Simulation summary

Q: What does r2SCAN+rVV10 give for WO2Cl2 [Cmcm]?
A: The calculated smallest direct gap is 2.785 eV.
Measurements on WO2Cl2 (Cc) find a band gap of 2.8 eV (UV-vis diffuse reflectance).

Task: estimate the HSE12 result for WMo2S5Te [P3m1].
Answer: calculated smallest direct gap 1.268 eV

Task: estimate the revPBE0 result for ordered In0.5Al0.5BN2 [Pm] ([001] axis strained uniaxially by -0.75%).
Answer: calculated smallest direct gap 4.316 eV

Task: estimate the r²SCAN result for ordered Ba2SeBr0.5Cl1.5 [Cm].
Answer: calculated smallest direct gap 3.663 eV

Q: What does rVV10 give for ordered Ba1.5Sr0.5AuO2I [Cm]?
A: The calculated smallest direct gap is 2.062 eV.

Task: estimate the mBJ result for HfSn3O8 [P2] (at 12 GPa).
Answer: calculated smallest direct gap 4.718 eV

Q: What does HSE06+D3(BJ) give for SnO [Pmn2_1] (strained +5.4% in shear between [001] and [010])?
A: The calculated smallest direct gap is 2.739 eV and the hole mass (harmonic mean over directions) is 0.660 m_e.
In experiments on unstrained SnO (P4/nmm), the smallest direct gap is 2.27 eV.

Task: estimate the HSE06 result for ordered InP0.75Sb0.25 [I-42m].
Answer: calculated smallest direct gap 0.893 eV

Q: What does HSE06 give for TlAgCd2F4Cl2 [I4mm] (pressure: 1 GPa) (remark: doubtful: it relaxed to a cell whose proportions differ from the given one's by over 8%)?
A: The calculated smallest direct gap is 4.379 eV.

Task: estimate the HSE06+D3 result for TeP2O6F2 [P-3].
Answer: calculated smallest direct gap 5.134 eV

Q: What does LC-ωPBE give for ordered Sr0.75Ca0.25O [Pm-3m]?
A: The calculated smallest direct gap is 10.29 eV.

Task: estimate the TASK result for Cs2UO4 [I4/mmm] ((001) biaxial strain, ε = +2.25%).
Answer: calculated smallest direct gap 2.222 eV